DFT results

formula; symmetry; case; observed; theory; result
CdMgSSe; R3m; +1.5% biaxial strain in the (0001) plane, other dimensions held; -; DFT (PBEsol); lowest Γ-point phonon frequency excluding acoustic modes (imaginary reported as negative) 33.02 cm^-1
Al₂In₂PAsSb₂; Fmm2; -; -; DFT (PBEsol); lowest Γ-point phonon frequency excluding acoustic modes (imaginary reported as negative) 56.84 cm^-1
BaPd2Ge; R-3m; -; -; SevenNet-l3i5 (machine-learned potential); lowest Γ-point phonon frequency excluding acoustic modes (imaginary reported as negative) 51.30 cm^-1
V₄ZnInN₂; P6̄m2; -; -; DFT (PBEsol); "lowest Γ-point phonon frequency excluding acoustic modes (imaginary reported as negative) 76.13 cm^-1; phonon-limited in-plane resistivity ρab at room temperature 28.32 uOhm cm; 300 K lattice-scattering resistivity along c 55.10 uOhm cm; electron-phonon coupling constant λ 0.459; electron mean free path λ (300 K) 3.456 nm"
Na₄Au₂PBi; Amm2; -; -; r2SCAN meta-GGA; lowest Γ-point phonon frequency excluding acoustic modes (imaginary reported as negative) 40.06 cm^-1
SnSi₂; P2/m; -; -; DFT (PBEsol); "lowest Γ-point phonon frequency excluding acoustic modes (imaginary reported as negative) 47.13 cm^-1; mean κ_lat (T = 300 K) 18.67 W/(m·K); average κL at room temperature (isotopically pure) 19.97 W/(m·K)"
delafossite CuAlO₂; R3̄m; under uniaxial strain of +1.6% in the [112̄0] direction; unstrained CuAlO2 (R-3m): electronic permittivity 3.6 (single crystal, along c, refractive index from interference fringes); DFT (PBEsol); "lowest Γ-point phonon frequency excluding acoustic modes (imaginary reported as negative) 154.7 cm^-1; mean electronic dielectric constant ε∞ 5.694; directionally averaged long-wavelength refractive index 2.386"
NbSi₃CGe₃; Pmm2; -; -; PET-MAD-S 1.6 (machine-learned potential); lowest Γ-point phonon frequency excluding acoustic modes (imaginary reported as negative) 87.74 cm^-1
Mn₂Fe₂Ni; I4mm; under uniaxial strain of +1% in the [001] direction; -; r2SCAN meta-GGA; lowest Γ-point phonon frequency excluding acoustic modes (imaginary reported as negative) 101.1 cm^-1
Ca2PdSn; P4/mmm; -; -; PET-OMAD-S (machine-learned potential); lowest Γ-point phonon frequency excluding acoustic modes (imaginary reported as negative) 76.80 cm^-1
Heusler MnFe₂Si; -; under uniaxial strain of +1.5% in the [001] direction; -; DFT (PBEsol); lowest Γ-point phonon frequency excluding acoustic modes (imaginary reported as negative) 249.1 cm^-1
CsAlS2; C2/c; -; -; DFT (PBEsol); "lowest Γ-point phonon frequency excluding acoustic modes (imaginary reported as negative) 36.05 cm^-1; mean electronic dielectric constant ε∞ 3.620; directionally averaged long-wavelength refractive index 1.903"
Mg2CdPd3Zn2; Immm; -; -; SevenNet-0 (machine-learned potential); lowest Γ-point phonon frequency excluding acoustic modes (imaginary reported as negative) 46.14 cm^-1
Li2CdI4; P-42m; -; -; r2SCAN+D3(BJ)-ATM; "lowest Γ-point phonon frequency excluding acoustic modes (imaginary reported as negative) 39.39 cm^-1; mean electronic dielectric constant ε∞ 3.559; directionally averaged long-wavelength refractive index 1.886; Δn (ne − no) -0.002"
C₁₂H₁₆Cl₂CuN₄O₈; P1̄; -; -; r2SCAN+D3(BJ); lowest Γ-point phonon frequency excluding acoustic modes (imaginary reported as negative) 39.30 cm^-1
Ag2CdGeS2Se2; Fmm2; on the lattice of Ag2CdSnS2Se2; -; r2SCAN meta-GGA; lowest Γ-point phonon frequency excluding acoustic modes (imaginary reported as negative) 36.04 cm^-1